{"formula": "CsMnF3 (6H, P63/mmc, 30 atoms per cell, X-ray diffraction)", "source": "measured", "cell volume V [Å³]": 503.3}
{"formula": "LiMn2O4 (spinel, Fd-3m, Z = 8)", "source": "measured", "cell volume V [Å³]": 559.7}
{"formula": "LaCoAsO (P4/nmm, 8 atoms per cell, powder XRD)", "source": "measured", "cell volume V [Å³]": 139}
{"formula": "K2AgSbS4 (Pnn2, Z = 4, crystal structure determination)", "source": "measured", "cell volume V [Å³]": 865.2}